First-principles data

At the HSE06 level, AgCuF6 in R-3 (-1.2% biaxial strain in the (11-20) plane) (remark: without LO-TO splitting) shows a highest phonon wavenumber at q = 0 (without LO–TO splitting) of 563 1/cm.

At the r2SCAN+rVV10 level, tetragonal Ag₆TaVS₈ (silver tantalum vanadium sulfide) in P4̄m2 (remark: without LO-TO splitting) shows a highest phonon wavenumber at q = 0 (without LO–TO splitting) of 401 1/cm.

At the PBEsol level, Mo4ZnSiC2 in P-6m2 (remark: without LO-TO splitting) shows a highest phonon wavenumber at q = 0 (without LO–TO splitting) of 625 1/cm.

According to r2SCAN, cubic ZrSi₆₄ (zirconium silicide) in P4̄3m (remark: without LO-TO splitting) has a highest phonon wavenumber at q = 0 (without LO–TO splitting) of 528 1/cm.

At the PBEsol level, rhombohedral PdPtH₆ (palladium platinum hydride) in R3̄ (+1.6% (101̄0) biaxial strain) (remark: without LO-TO splitting) shows a highest phonon wavenumber at q = 0 (without LO–TO splitting) of 1986 1/cm.

According to PBEsol, monoclinic BaSrMo₂O₈ (barium strontium molybdenum oxide) in Pm (remark: without LO-TO splitting) has a highest phonon wavenumber at q = 0 (without LO–TO splitting) of 911 1/cm. Experimentally, BaSrMo2O8 (alloy, I41/a) has a highest zone-centre phonon of 892 cm⁻¹ (FT-Raman).

According to PBEsol, trigonal Cd₅MgSe₃Te₃ in P3m1 (remark: without LO-TO splitting) has a highest phonon wavenumber at q = 0 (without LO–TO splitting) of 299 1/cm.

According to PBEsol, monoclinic Ca-Zn-Sn compound CaZnSn in C2/m (remark: without LO-TO splitting) has a highest phonon wavenumber at q = 0 (without LO–TO splitting) of 196 1/cm.

According to OFR2, B1 strontium sulphide (remark: without LO-TO splitting) has a highest phonon wavenumber at q = 0 (without LO–TO splitting) of 188 1/cm. When SrS (Fm-3m) is measured, the zone-centre TO phonon is 194 cm⁻¹ (NaCl type).

According to HSE12s, tetragonal YV₂Ge₂ (yttrium vanadium germanide) in I4/mmm (remark: without LO-TO splitting) has a highest phonon wavenumber at q = 0 (without LO–TO splitting) of 312 1/cm.

At the PET-OMat-S (machine-learned potential) level, rhombohedral Sc-Au-In compound Sc₄Au₃In in R3̄m (-1% (101̄0) biaxial strain) (remark: without LO-TO splitting) shows a highest phonon wavenumber at q = 0 (without LO–TO splitting) of 210 1/cm.

According to r2SCAN+U, tetragonal ScTaVO₆ (scandium tantalum vanadium oxide) in P4₂nm (remark: has imaginary modes; without LO-TO splitting) has a highest phonon wavenumber at q = 0 (without LO–TO splitting) of 840 1/cm.

According to r2SCAN, orthorhombic MgZn₂S₃ (magnesium zinc sulfide) in Cmc2₁ (remark: without LO-TO splitting) has a highest phonon wavenumber at q = 0 (without LO–TO splitting) of 353 1/cm.

At the PBEsol level, WRu4Al3 in I4/mmm (-1.5% uniaxial strain along [100]) (remark: without LO-TO splitting) shows a highest phonon wavenumber at q = 0 (without LO–TO splitting) of 373 1/cm.

At the HSE06 level, orthorhombic Na₄KI₅ (sodium potassium iodide) in Immm (remark: without LO-TO splitting) shows a highest phonon wavenumber at q = 0 (without LO–TO splitting) of 152 1/cm.

According to r2SCAN, awaruite (Ni₃Fe) (remark: without LO-TO splitting) has a highest phonon wavenumber at q = 0 (without LO–TO splitting) of 292 1/cm.

According to HSE12, trigonal Ta₆CN₂ in P312 (remark: without LO-TO splitting) has a highest phonon wavenumber at q = 0 (without LO–TO splitting) of 711 1/cm.

According to r2SCAN, Heusler Ni₂MnSn in Fm3̄m (remark: without LO-TO splitting) has a highest phonon wavenumber at q = 0 (without LO–TO splitting) of 219 1/cm.

According to PBEsol, tetragonal GePdNi₂Si₂ in P4mm (remark: without LO-TO splitting) has a highest phonon wavenumber at q = 0 (without LO–TO splitting) of 366 1/cm.

At the GFN1-xTB (tight binding) level, tetragonal W₂S (tungsten sulfide) in P4/nmm (remark: doubtful: it relaxed to a cell whose proportions differ from the given one's by over 8%; without LO-TO splitting) shows a highest phonon wavenumber at q = 0 (without LO–TO splitting) of 259 1/cm.

At the r2SCAN level, monoclinic lanthanum beryllate in C2/c (remark: without LO-TO splitting) shows a highest phonon wavenumber at q = 0 (without LO–TO splitting) of 831 1/cm.

At the r2SCAN+rVV10 level, Ba2FeSbS5 in Pnma (remark: without LO-TO splitting) shows a highest phonon wavenumber at q = 0 (without LO–TO splitting) of 393 1/cm.

According to PET-OMat-S (machine-learned potential), MgBeZn4S6 in P3m1 (remark: without LO-TO splitting) has a highest phonon wavenumber at q = 0 (without LO–TO splitting) of 586 1/cm.

At the r2SCAN level, orthorhombic SrNiGe₂ (strontium nickel germanide) in Cmcm (remark: without LO-TO splitting) shows a highest phonon wavenumber at q = 0 (without LO–TO splitting) of 243 1/cm.